Simulation summary

Compound; Symmetry; measured; Functional; K_0 [GPa]
CrRuSbO6; P42nm, no. 102; -; r2SCAN+U; 234
V2P3O10; P21/m, no. 11; -; r2SCAN+U; 123
CsClF6; R-3m, no. 166; -; r²SCAN; 13
Ti4Ir3; C2/m, no. 12; -; PBEsol; 217
CdBi4; P21/c, no. 14; -; r2SCAN+rVV10; 31
CaSb2; P21/m, no. 11; bulk modulus 34.7 GPa (powder, synchrotron X-ray diffraction in a diamond anvil cell); r2SCAN+rVV10; 38
PdAg; Pm-3m, no. 221; -; PBEsol; 153
C12H10N2S2Sn; P-1, no. 2; -; r2SCAN+rVV10; 12
LaAu4Al; Cmmm; -; r²SCAN; 116
C6H6N2OSe2; P21; -; rVV10; 16
BaRh5As3; Cmcm; -; r²SCAN; 148
Cs2SiF6; Fm-3m; -; r²SCAN; 20
WO3; P4/nmm; WO3 (P21/c): bulk modulus 27 GPa; r²SCAN; 165
SrLa3Ta2V2O12; P1, no. 1; -; r²SCAN; 160
BaMgPt; P4/nmm, no. 129; -; r²SCAN; 33
α-Sr2V2O7; -; -; r2SCAN+U; 58
AlAs7; P213, no. 198; -; r2SCAN+rVV10; 19
CrZr2S4; C2/m; -; r²SCAN; 69
Y5Ag2; C2/c, no. 15; -; r²SCAN; 49
FePt3Al; C2/c, no. 15; -; r²SCAN; 215
BaB2Se4; Cccm, no. 66; -; r2SCAN+rVV10; 39
H3SeBr; R3m, no. 160; -; HSE06+D3; 12
BaAl2Sb2; P63/mmc, no. 194; -; r2SCAN+rVV10; 47
Sr2PtSbN; P4/mmm; -; r2SCAN+rVV10; 71
ReCo5; Pmmn, no. 59; -; r²SCAN; 243
MoNiPt; Imm2; -; r²SCAN; 277
wurtzite ZnO; P63mc; bulk modulus 143 GPa (hexagonal, 293 K, polycrystal average from single-crystal data); SCAN; 155
Co4Al; I4/m, no. 87; -; r²SCAN; 183
LaYRh4In2; P-6m2, no. 187; -; r²SCAN; 111
YRuSn; P4/nmm, no. 129; -; r²SCAN; 89
SiSe; C2, no. 5; -; r2SCAN+rVV10; 25
SrEuZn2O2S2; P3m1, no. 156; -; r²SCAN; 70